DFT results

| Compound | Symmetry | Case | Functional | Remark | Result | lab value |
|---|---|---|---|---|---|---|
| V4W2C3As3 | C2/c | - | r2SCAN meta-GGA | - | DOS at E_F 0.54 per eV per atom | - |
| Na3AuTe2Br12 | P-1 | - | HSE06 hybrid DFT | - | calculated E_g 2.7 eV | - |
| SnPbGe3Si3 | Pm | +1.6% (001) biaxial strain | SevenNet-0 (machine-learned potential) | without LO-TO splitting | highest optical phonon frequency at Γ 334 1/cm | - |
| Na3AlBi2 | Ibam | - | r2SCAN+rVV10 | - | electron effective mass 0.53 m₀ | - |
| amorphous niobium tantalum titanium oxide (Nb0.78Ta0.15Ti0.07O2.465) | - | - | r2SCAN+rVV10 | a learned potential made the glass | specific heat capacity in the harmonic approximation at 100 K 0.187 J/(g K); specific heat capacity in the harmonic approximation at 150 K 0.281 J/(g K); specific heat capacity in the harmonic approximation at 200 K 0.354 J/(g K); specific heat capacity in the harmonic approximation at 250 K 0.409 J/(g K); specific heat capacity in the harmonic approximation at room temperature 0.449 J/(g K); specific heat capacity in the harmonic approximation at 400 K 0.503 J/(g K) | - |
| PrInO3 perovskite | - | temp. 600 K | r2SCAN meta-GGA | - | κ_ph 2.1 W/(m K); lattice contribution to thermal conductivity in the isotopically pure limit 2.1 W/(m K); phonon thermal conductivity for a grain size of 100 nm 1.8 W/(m K); lattice thermal diffusivity 0.75 mm²/s; isochoric volumetric heat capacity 2.83 MJ/(m³ K); anharmonic phonon line width in % of frequency (heat-capacity-weighted average) 7.9 | - |
| Zr3Ta2Ga3C (100) surface | Cmcm | - | r2SCAN meta-GGA | - | surface energy 1.9 J/m² | - |
| ordered Mg0.5Hg0.5Se0.5S0.5 | R3m | - | r2SCAN and r2SCAN+rVV10 | - | refractive index n_⊥ for polarisation normal to c 2.632; refractive index n_c (E ∥ c) 2.438 | - |
| Ba2ZrSnO6 | P4/mmm | - | DFT-LDA | - | calculated minimum direct band gap 2.550 eV | BaZr0.5Sn0.5O3 (alloy, Pm-3m): band gap = 4.2 eV (UV-vis diffuse reflectance at room temperature) |
| Y5Ru2In2 | Cmce | - | r2SCAN meta-GGA | - | plasma energy 2.21 eV; square root of the mean-square Fermi velocity 2.54 ×10⁵ m/s; ρλ 29.8 ×10⁻¹⁶ Ω m²; minimum plasma frequency 1.48 eV; maximum Drude plasma frequency 2.61 eV; product of resistivity and electron mean free path along the most favourable axis 23.7 ×10⁻¹⁶ Ω m² | - |
| SnHfMoS6 | P3m1 | external pressure of 4 GPa | HSE06 hybrid DFT | - | calculated E_g 0.0 eV | - |
| Rb3AcF7 | Cm | - | HSE06 hybrid DFT | - | calculated smallest direct band-gap energy E_g,dir 0.26 eV | - |
| Zr3Ni7As4 | C2/m | - | r2SCAN meta-GGA | - | Zr 4d partial density of states at the Fermi level per eV per Zr atom 0.59; Ni 3d partial density of states at the Fermi level per eV per Ni atom 0.59; As 4s partial density of states at the Fermi level per eV per As atom 0.025; As 4p partial density of states at the Fermi level per eV per As atom 0.18 | - |
| K3AsS4 (001) surface | Pnma | a half layer of S termination above 2 K, KS, 2 S, As, As, 2 S, KS, 2 K and 2 S | r2SCAN+rVV10 | - | isotropic part of the surface stress tensor (positive for tension) 0.3 N/m | - |
| zinc-blende ZnS | - | F_{S} defect, defect formation energy minimized over growth conditions | r2SCAN with HSE06 band edges | - | defect formation energy at the valence band maximum (q = +1) -0.68 eV; defect formation energy at the valence band maximum (q = -1) 4.43 eV | - |
| CoPdNi4 | C2/m | uniaxially strained by +3% along [100] | r2SCAN meta-GGA | - | magnetic moment per atom 0.9 Bohr magnetons per atom | - |
| ordered Cd0.5Zn0.5Te | P-4m2 | Al_{Zn} defect, defect formation energy minimized over growth conditions | r2SCAN+rVV10 with HSE06 band edges | - | defect formation energy at the valence band maximum (q = +1) -0.86 eV; defect formation energy at the valence band maximum (q = 0) 0.94 eV; defect formation energy at the valence band maximum (q = -1) 3.29 eV | - |
| La3Y3Al2C2 | Fmmm | - | SCAN+rVV10 | doubtful: it includes the strain energy of another functional's geometry | ΔH_mix relative to Y3AlC (Pm-3m) and La3AlC (Pm-3m) 39.54 meV per atom | - |
| MgPd8Zn2 | C2/m | - | r2SCAN meta-GGA | - | volume-normalised absorption cross-section of a small spherical particle in water over 400–700 nm 18 μm²/μm³; volume-normalised absorption cross-section of a small spherical particle in water over 700–1350 nm 4.3 μm²/μm³ | - |
| BiNbO4 | C2/c | temp. 300 K | r2SCAN meta-GGA | - | frequency at which the normalised accumulated lattice thermal conductivity reaches 50% 92 1/cm; frequency at which the normalised accumulated lattice thermal conductivity reaches 90% 411 1/cm | - |
| Nb4VW5 | P4/mmm | - | r2SCAN meta-GGA | metallic, and in good metals electrons carry most of the heat | bulk modulus divided by modulus of rigidity 3.47; P-wave velocity V_P 4.98 km s⁻¹; transverse elastic wave velocity v_t 2.27 km s⁻¹; average sound speed v_avg 2.56 km s⁻¹; Debye characteristic temperature 301 K; lower limit of lattice thermal conductivity 0.82 W/(m K) | - |
| In2AlCrS6 | C2/c | - | r2SCAN shifted to the HSE06 gap | - | long-wavelength refractive index 2.60; electronic contribution to the dielectric constant 6.76; n(589 nm) 2.84; birefringence in the long-wavelength limit 0.097; Δn at 589 nm 0.105; threshold energy for direct absorption of 1 per micrometer 2.54 eV | - |
| ordered AgAl0.5Ga0.5O2 | P-3m1 | superlattice period 3 + 3 | DFT (PBEsol) | - | bulk modulus B_0 163 GPa | - |
| ordered AlSe0.5S0.5 | R3m | with the lattice vectors of In2SeS | DFT (PBEsol) | - | nearest-neighbor distance averaged over all atoms 2.627 Å; Al-site bond length averaged over the 6 nearest neighbours 2.957 Å | - |